Simulation summary

At the r²SCAN level, a (101) slab of Mg-Zr-Zn compound MgZr3Zn4 in I4/mmm, No. 139 shows an E_surf of 1.69 J m-2.
According to r²SCAN, a (01-12) slab of Ti-Co compound Ti4Co3 in R-3, No. 148 has an E_surf of 2.24 J m-2.
At the HSE level, Cs3Ca2USe6 (cesium calcium uranium selenide) in C2/m, No. 12 shows a calculated smallest valence-to-conduction band separation at the same k-point of 2.43 eV.
At the r²SCAN level, a (010) slab of Ca1 Mg1 O6 Si2 in C2/c, No. 15 (outermost layer Mg, subsurface 2 O) shows a calculated band gap energy at the crystal face of 4.65 eV.
At the r²SCAN level, the Mg-Zr-Co-Rh compound MgZrCoRh in F-43m, No. 216 shows a position of the reflectivity dip of 450 nm and a dip reflectance of 44 %.
According to r2SCAN+rVV10, MgSn3Se4 (magnesium tin selenide) in R-3m, No. 166 has an electric field gradient (EFG) V_zz at magnesium nuclei of 0.33 ×10²¹ V/m², a magnesium electric field gradient (EFG) asymmetry parameter of 0.00, a Mg quadrupolar coupling constant C_Q (absolute value) of 1.60 MHz and a maximum magnesium nuclear quadrupole resonance (NQR) frequency of 0.480 MHz.
At the DFT-LDA level, the Fe-Pt-Zn compound FePt6Zn in P4/mmm, No. 123 (remark: doubtful: it includes the strain energy of another functional's geometry) shows a ΔE_f of -0.26 eV per atom.
At the MS-B86bl level, the Sr-Mg-Au compound SrMgAu2 in P4/mmm, No. 123 (on the lattice of CaMgAu2) (remark: doubtful) shows a Fermi-surface average of v_F of 7.073 10⁵ m/s.
At the r²SCAN level, K4BiIn3O8 (potassium bismuth indium oxide) in R-3m, No. 166 shows a distance between the nearest indium and oxygen atoms of 2.23 Å, a distance between the nearest bismuth and oxygen atoms of 2.36 Å and a distance between the nearest potassium and oxygen atoms of 2.66 Å.
At the r2SCAN+rVV10 level, a (010) slab of Sc4Bi3Te (scandium bismuth telluride) in Cmmm, No. 65 (outermost layer Sc2BiTe, subsurface Sc2Bi2) shows a workfunction of 3.51 eV.
At the r²SCAN level, SrLa2HfO6 (strontium lanthanum hafnium oxide) in R3, No. 146 (at 600 K) shows a third-order anharmonic force in classically sampled thermal configurations as a percent of the harmonic force of 22, a percentage contribution of four-phonon processes to the scattering of heat-carrying phonons of 7 and a percentage contribution of tunneling to thermal conductivity of 21.
According to r²SCAN, Nb replacing Zr complexed with a missing O atom in m-ZrO2 has a lowest energy found relative to the nearest-neighbour configuration for defects 4.91 Å apart in charge state +3 of -0.03 eV and a lowest energy found relative to the nearest-neighbour configuration for defects 5.02 Å apart in charge state +3 of -0.03 eV.
According to r²SCAN, the Ba-Sr-Pt compound BaSr3Pt5 in Pmc21, No. 26 has a density of 9.80 g/cm³, an energy above the convex hull of competing phases of 103 meV atom⁻¹, an energy of cohesion of 4.80 eV per atom and a DOS at the Fermi level of 0.35 per eV per atom.
At the HSE level, Sr2Ag2Ge in C2/c shows a DOS within ~0.2 eV of E_F of 0.129 states/eV per atom.
At the r²SCAN level, Mg7Au2In in I4/mmm shows a bulk elastic modulus of 55 GPa.
At the r²SCAN level, the Mg-Ag compound Mg6Ag5 in Immm, No. 71 shows an elastic modulus c44 of 31.3 GPa, an elastic modulus c55 of 15.3 GPa and an elastic modulus c66 of 36.2 GPa.
According to r2SCAN+U+rVV10, V(AsO4)F in C2/c has a calculated smallest valence-to-conduction band separation at the same k-point of 1.58 eV.
At the r2SCAN+U level, VO2 (vanadium oxide) in I4/m, No. 87 shows an atomic volume of 11.3 Å^3/atom. As measured, VO2 (P21/c) has a volume of 9.79 Å³/atom (diffraction).
At the r²SCAN level, Rh5Ga2Si in Pbam shows a ⟨ε_2^inter⟩ (800–2500 nm) of 47.
According to r²SCAN, the Ca-Ir-Ga compound CaIrGa3 in I4mm, No. 107 has a bulk elastic modulus of 82 GPa.
At the r²SCAN level, the Sr-Ni-Ga compound SrNiGa2 in Cmcm, No. 63 (remark: metallic, and in good metals electrons carry most of the heat) shows a ratio of bulk modulus to shear modulus of 1.80, a longitudinal acoustic velocity of 4.30 km s⁻¹, a sound velocity v_T (shear mode) of 2.43 km s⁻¹, an average acoustic velocity of 2.70 km s⁻¹, a Debye temperature T_D of 296 K and a κ_L,min of 0.69 W m⁻¹ K⁻¹.
At the r2SCAN+rVV10 level, SnBr4 (tin bromide) in P21/c, No. 14 shows an electron density-of-states effective mass of 0.73 m₀, an effective density of states for electrons at room temperature of 1.6e+19 cm^-3, an E_CB2 − E_CB1 of 0.26 eV, a m_h* of 5.7 m₀, an effective hole mass for density of states calculations of 6.9 m₀ and a N_v at room temperature of 4.6e+20 cm^-3.
According to r²SCAN, V4WMo4 in I4/mmm has an electronic density of states N(E_F) with SO coupling of 0.66 per eV per atom.
According to r2SCAN+rVV10, La6AuSe5 (lanthanum gold selenide) in C2/m, No. 12 (remark: metallic, and in good metals electrons carry most of the heat) has a ratio of bulk modulus to shear modulus of 2.13, a longitudinal acoustic velocity of 4.09 km s⁻¹, a sound velocity v_T (shear mode) of 2.20 km s⁻¹, an average acoustic velocity of 2.46 km s⁻¹, a Debye temperature T_D of 239 K and a κ_L,min of 0.51 W m⁻¹ K⁻¹.